DFT results

formula	space group	system	functional	average volume per atom [A^3/atom]	observed
NaSbAt4	No. 12	-	r2SCAN+rVV10	41.2	-
ScNbO4	P21212	-	r²SCAN	11.7	-
SrMgSi	Pnma	-2% uniaxial strain along [100]	PET-MAD-S 1.6 (machine-learned potential)	25.1	-
Zr4HfTaMo2C8	C2/m	-1% biaxial strain in the (001) plane	r²SCAN	11.8	-
LaRhAs	I41md	-0.75% biaxial strain in the (001) plane	PBEsol	21.2	unstrained LaRhAs (I41md): volume 21.84 Å³/atom (diffraction)
Ga2In5P7	No. 160	-	r2SCAN+D4	23.9	-
Cu6SbAsS8	No. 111	-	r²SCAN	18.8	-
CuTiO5Te	No. 14	-	r2SCAN+rVV10	12.4	-